At the HSE06 level, ordered Ge0.375Si0.625 (R3m, #160) shows an atomic volume of 21.1 Å3/atom. According to r2SCAN, ordered FrTlI0.5Br1.5 (Pm, #6) has an atomic volume of 46.1 Å3/atom. According to HISS, tetragonal InTe (I4/mcm, #140) has an atomic volume of 32.9 Å3/atom. Experiment gives InTe (Fm-3m) a volume of 29.22 Å³/atom (diffraction). At the Vashishta (force field) level, SiO2 (P6_322, #182) (uniaxially strained by -0.8% along [11-20]) (remark: doubtful: this method may have relaxed the cell to another structure than the given one) shows an atomic volume of 14.6 Å3/atom. As measured, unstrained SiO2 (P3221) has a volume of 12.58 Å³/atom (298 K, diffraction). According to r2SCAN+D3(BJ), VOBr2I (C2/m, #12) has an atomic volume of 24.7 Å3/atom. According to r2SCAN, LaHoPdSe3 (P2_1/m, #11) has an atomic volume of 24.2 Å3/atom. According to r2SCAN, TaNbInC (P-3m1, #164) has an atomic volume of 15.7 Å3/atom. At the r2SCAN level, delafossite CuAlO2 (R-3m) shows an atomic volume of 9.9 Å3/atom. Experimentally, CuAlO2 (R-3m) has a volume of 10.04 Å³/atom (diffraction). At the r2SCAN level, Sc3AlO (P6_3/mmc, #194) shows an atomic volume of 17.1 Å3/atom. At the revTPSS level, Ni2Cu (P-3m1, #164) (-0.75% biaxial strain parallel to (0001)) (remark: doubtful: the cell isn't fully relaxed) shows an atomic volume of 10.5 Å3/atom. At the MACE-MPA-0 (machine-learned potential) level, ordered Hf0.75Zr0.25Cu (P4/mmm, #123) shows an atomic volume of 17.0 Å3/atom. At the HSE06 level, BaMgAsCl (P4/nmm, #129) shows an atomic volume of 27.7 Å3/atom. At the r2SCAN level, Pt2CuGa (Cmmm, #65) shows an atomic volume of 14.0 Å3/atom. At the r2SCAN+rVV10 level, PtRhS4 (C2/m) shows an atomic volume of 17.2 Å3/atom. According to r2SCAN+rVV10, YBiO (P-1, #2) has an atomic volume of 21.8 Å3/atom. At the r2SCAN+rVV10 level, SrSn2Se4 (Cmcm, #63) shows an atomic volume of 27.0 Å3/atom. In the lab, SrSn2Se4 (Fdd2) shows a volume of 28.99 Å³/atom (293 K, diffraction).